Crystal; Symmetry; System; lab value; Method; Remark; Volume [Å³/atom]
Pd2AuAgSn4; P-3m1; +1% uniaxial strain along [0001]; -; DFT-HSE06; -; 21.5
In2Ga2Al2P3Sb2As; P1; -; -; DFT-r2SCAN; -; 25.2
As4 K2 Zn5; #63; -; volume 21.57 Å³/atom (173 K, diffraction); DFT-r2SCAN; -; 21.5
Ag1 Al1 Cu3 Ti1; #38; -; -; EAM (force field); -; 15.0
Ge3 Ni1 Sr1; #107; -; -; PET-OMat-S (machine-learned potential); -; 19.5
Ag1 Au1 Li2 S4 Ti1; #23; -; -; rev-vdW-DF2; -; 20.4
cubic spinel CdCr2O4; -; -; volume 11.34 Å³/atom (diffraction); r²SCAN+D3; -; 11.3
Ca1 Cl8 Li2 Th1; #2; -; -; r²SCAN+rVV10; -; 26.9
Ge6 Os7 U4; #229; -; -; DFT-r2SCAN; -; 17.1
Cd5 Se5 Te1 Zn1; #143; -; -; DFT-PBEsol; -; 28.1
Cu1 Te1 Tl1; #187; -; -; r²SCAN+rVV10; -; 27.2
Hf2 Pd9 Sn1; #123; -; -; DFT-r2SCAN; -; 15.8
Al2 Cl1 Ga1 Na4 O12 Si3; #9; -; -; DFT-r2SCAN; -; 15.3
Pt2 Si2 Ti1 Zr1; #115; -4.5% equibiaxial strain in (001); -; DFT-r2SCAN; -; 17.3
Co5 Cu6 Pt1; #189; -; -; DFT-r2SCAN; -; 11.7
ordered NaSe0.5S0.5; #186; -; -; DFT-PBEsol; -; 23.2
Al1 Au1 S2; #166; -; -; DFT-r2SCAN; -; 19.4
Ba1 O3 Sn2; #15; under 0.5 GPa pressure; -; DFT-PBEsol; -; 20.0
Mg1 O4 Te1; #30; -; -; DFT-r2SCAN; -; 11.0
Al1 Ba2 In1 Pd6; #12; -; -; DFT-r2SCAN; -; 22.9
AuRu(SO4)2; P-1; -; -; DFT-r2SCAN; -; 13.8
Pd2In3; P-3m1; -1.2% uniaxial strain along [0001]; -; r²SCAN+SOC; -; 19.9
Zr2Ti2GeSi; P4mm; -; -; DFT-r2SCAN; -; 18.0
Ag6 Al1 Mg5; #71; -; -; DFT-r2SCAN; -; 17.6
CrPd2Ni3P3; Amm2; -; -; DFT-PBEsol; -; 11.8
Fr4 Na4 Se1 Te3; #107; [110] axis strained uniaxially by +1%; -; DFT-PBEsol; -; 38.7
Na3 P1 Se4; #31; -; -; AM05; -; 30.3
Al2 B1 Ga2 P5; #160; R3m-ordered, unlike-pair fraction 14%; -; DFT-PBEsol; -; 18.5
Al1 F6 Li1 Rb2; #225; -; -; DFT-r2SCAN; -; 13.1
In5 Ti4 V2; #10; -; -; DFT-r2SCAN; -; 18.9
NaLaVO4; P4/nmm; -2.25% uniaxial strain along [001]; -; HSE12; not the ground state; 12.6
BaSr2UO6; Pc; -; -; DFT-HSE06; -; 16.7